We ran HSE on 2H-CuO2Sc and found that its theoretical Eg^dir is 3.73 eV. Experimentally, CuO2Sc (3-layer polytype, R-3m) has an optical gap of 3.88 eV (powder, UV-vis absorption spectra).

We ran r²SCAN+U on monoclinic Ba2Na3NpO6 (space group C2/m, no. 12) and found that its theoretical Eg^dir is 1.80 eV and its theoretical SOC-corrected band gap is 1.51 eV.

We ran HSE on monoclinic CrCuP2Se6 (space group P21/c, no. 14) and found that its theoretical Eg^dir is 1.96 eV.

We ran HSE on Sr3Sc4O9 (space group R3) and found that its theoretical Eg^dir is 5.11 eV and its theoretical SOC-corrected band gap is 5.07 eV.